DFT results

GGA-PBEsol gives NbLa2LiO6 (R3) a volume of 12.4 Å³/atom. As measured, LaVO3 (Pnma) has a volume of 12.08 Å³/atom (diffraction). r2SCAN+U gives orthorhombic lanthanum vanadite a volume of 12.1 Å³/atom. GGA-PBEsol gives Sn5SiN8 (Pm) a volume of 15.2 Å³/atom. DFT-LDA predicts that HgZnSTe (I212121) (+0.75% uniaxial strain along [001]) has a volume of 25.7 Å³/atom. optB86b-vdW gives Zr3HfSc (Cm) a volume of 22.5 Å³/atom. HSE06 hybrid DFT predicts that aluminum niobate (Cmmm) has a volume of 10.2 Å³/atom. PET-OMat-S (machine-learned potential) gives Al2ZnSe2S2 (P-4) a volume of 23.1 Å³/atom. r2SCAN+rVV10 gives PdBiSb (P4/nmm) a volume of 24.7 Å³/atom.